Q: What does r²SCAN give for monoclinic Rb2CaCeO4 (P2/m)?
A: The conduction-band effective mass is 29.00 m0.

Task: estimate the r²SCAN result for orthorhombic Ca2Pd4Ga5 (Fmmm).
Answer: spectral width of the indefinite-permittivity range 0.00 eV and interband ε2 averaged over 800–2500 nm 34

Q: What does r²SCAN give for trigonal Nb2V4W3 (P-3m1)?
A: The optical dielectric constant (real part, 633 nm) is -1.2 and the imaginary part of the dielectric constant at a wavelength of 633 nm is 26.

Task: estimate the HISS result for tetragonal Hf5Co (P4/mmm).
Answer: frequency of the lowest Γ-point optical mode (negative values denote imaginary frequencies) 56.74 1/cm

When unstrained MgWO4 (P2/c) is measured, the volume is 10.98 Å³/atom (diffraction).
Task: estimate the GGA-PBEsol result for huanzalaite (MgWO4) (-1% biaxial strain in the (001) plane).
Answer: average volume per atom 11 Å^3/atom

Q: What does r²SCAN give for Yb2CdGe2 (P4/mbm)?
A: The reflectivity (450 nm) is 45 %, the reflectivity (550 nm) is 40 %, the reflectivity (633 nm) is 47 % and the reflectivity (650 nm) is 48 %.

Task: estimate the r²SCAN result for cubic PdCu3N (Pm-3m).
Answer: K0 181 GPa

Q: What does r2SCAN+rVV10 give for cubic Cs4Ca3PuCl12 (Im-3m)?
A: The energy above the ground-state hull is 17 meV per atom, the crystal binding energy relative to isolated atoms is 4.05 eV per atom, the mass density is 3.44 g/cm³ and the E_form (SOC) is -2.569 eV per atom.

Q: What does r²SCAN give for rhombohedral Mg2FeCo3 (R-3m)?
A: The ΔEf is 0.0 eV per atom.

Q: What does r2SCAN+rVV10+SOC give for a bismuth-on-titanium substitution (next to 6 N) in rhombohedral Ti5Al2CN2 (R-3m) (1 in 20)?
A: The DOS within ~0.4 eV of EF is 0.441 states/eV per atom.

Task: estimate the r²SCAN result for orthorhombic NbNiRh (Amm2).
Answer: reflectivity (450 nm) 58 %, reflectivity (550 nm) 56 %, reflectivity (633 nm) 58 % and reflectivity (650 nm) 57 %

Task: estimate the r²SCAN result for tetragonal Hf3Ru2Au (P4/mmm).
Answer: average volume per atom 18 Å^3/atom